DFT results

Task: estimate the r2SCAN+rVV10 result for Cu$_3$K$_3$Sb$_2$ (space group I$\bar{4}$3m, cubic).
Answer: volume 28.3 Å³ per atom

Task: estimate the r2SCAN+rVV10 result for O$_9$Po$_3$Te (space group R$\bar{3}$, rhombohedral).
Answer: net moment 0.00 μB per atom

Q: What does r2SCAN+rVV10 give for CaI$_4$Si (space group P2$_1$/m, monoclinic)?
A: The mean electron mass is 0.68 electron masses.

Q: What does DFT (r2SCAN) give for AgInNi (space group I4mm, tetragonal)?
A: The volume is 16.0 Å³ per atom.

Task: estimate the DFT (r2SCAN) result for Ge$_5$Pd$_3$Yb$_2$ (space group Ibam, orthorhombic).
Answer: net moment 0.00 μB per atom

Q: What does PET-OMat-S (machine-learned potential) give for wurtzite ZnS (space group P63mc) (-1% uniaxial strain along [0001])?
A: The energy relative to the unstrained cell is 0.837 meV/atom and the uniaxial stress, positive in tension is -1.264 GPa.

Task: estimate the HSE06@PBE result for AlBP$_2$ (space group R3m, rhombohedral).
Answer: calculated band gap 1.18 eV

Task: estimate the DFT (r2SCAN) result for Hf$_6$PdSb (space group Pm$\bar{3}$, cubic).
Answer: density 13.09 g/cm³, energy above competing phases 117 meV/atom, cohesive energy 5.90 eV/atom and states at Fermi level 0.70 per eV per atom

Q: What does DFT (PBEsol) give for CoPtNiAl3 (space group P4mm)?
A: The lowest optical phonon at the zone centre (negative if imaginary) is 82.69 cm⁻¹, the resistivity from phonons at 300 K (in the basal plane) is 12.00 μΩ cm, the resistivity from phonons at 300 K (along c) is 10.75 μΩ cm, the electron-phonon coupling constant λ is 0.432 and the electrons' mean free path at 300 K is 16.75 nm.

Q: What does HSEsol give for BaHgO$_2$ (space group P6$_3$/mmc, hexagonal)?
A: The calculated least direct gap is 4.13 eV and the density is 6.88 g/cm³.

Q: What does DFT (r2SCAN) give for Hf2Cd (space group I4/mmm)?
A: The volume is 21.6 Å³ per atom.

Q: What does DFT (r2SCAN) give for O$_4$Sr$_2$Th (space group Pbam, orthorhombic)?
A: The density is 6.56 g/cm³, the energy above competing phases is 28 meV/atom and the cohesive energy is 6.46 eV/atom.

Task: estimate the hybrid DFT (HSE06) result for Cl$_2$CsGeI (space group Cm, monoclinic).
Answer: calculated least direct gap 2.38 eV, density 3.31 g/cm³ and energy above competing phases 12 meV/atom

Task: estimate the DFT (PBE) result for ordered Ta$_{1.5}$Nb$_{1.5}$CN$_2$ (space group C2, monoclinic).
Answer: energy of formation -0.89 eV per atom

Task: estimate the a learned potential, quasi-harmonic to first order, on a structure that the potential relaxed and DFT didn't result for B$_2$BeC$_2$ (space group Pbcm, orthorhombic).
Answer: mean linear thermal expansion at 300 K by a learned potential 4.0 10⁻⁶/K, mean linear thermal expansion from 300 to 1000 K by a learned potential 6.4 10⁻⁶/K, mean Grüneisen parameter at 300 K by a learned potential 0.75, thermal pressure coefficient at 300 K by a learned potential 1.78 MPa/K, thermal expansion along a at 300 K by a learned potential 1.1 10⁻⁶/K and thermal expansion along b at 300 K by a learned potential 10.1 10⁻⁶/K

Task: estimate the hybrid DFT (HSE06) result for RbBF4 (space group I-42m).
Answer: calculated band gap 9.94 eV

Task: estimate the PBE0@PBE result for cristobalite-type AsBO$_4$ (at 9 GPa).
Answer: calculated band gap 7.72 eV

Q: What does PET-OMat-S (machine-learned potential) give for half-Heusler HfPdSn?
A: The volume is 21.4 Å³ per atom.
When it is measured, the volume is 20.83 Å³/atom (diffraction).

Task: estimate the r2SCAN+rVV10 result for Si5As3H (space group P-3m1).
Answer: energy of formation -0.04 eV per atom

Q: What does PBE+D3(BJ) give for a two-dimensional crystal of S$_4$Se$_2$W$_3$ (space group Cm, monoclinic) (layer count 3)?
A: The cleavage energy is 0.61 J/m².

Task: estimate the VASP (PBEsol) result for ZnTe doped to 10^16.3 atoms/cm³ with lithium and to 10^20.7 atoms/cm³ with sulfur (grown at 770 °C, anion share 0.96).
Answer: log10 of the holes per cm³ 18.93, log10 of the compensating charge per cm³ 12.89 and supersaturation 0.0545 eV

Q: What does DFT (PBEsol) give for Ag$_4$InPdZn$_4$ (space group P4mm, tetragonal)?
A: The mean linear thermal expansion at 300 K in the full quasi-harmonic approximation by PBEsol is 27.8 10⁻⁶/K and the share of the other modes' expansion at 300 K that stiffening modes cancel, by PBEsol is 0.0 %.

Q: What does DFT (PBEsol) give for Ga$_3$Zr (space group I4/mmm, tetragonal)?
A: The calculated band gap is 0.00 eV.

Task: estimate the HSE06@PBE result for beta-Li$_3$Sb (+1.8% [001]/[110] shear strain).
Answer: calculated band gap 1.16 eV
Experiment gives unstrained Li3Sb (β, Fm-3m) a band gap of 1.25 eV.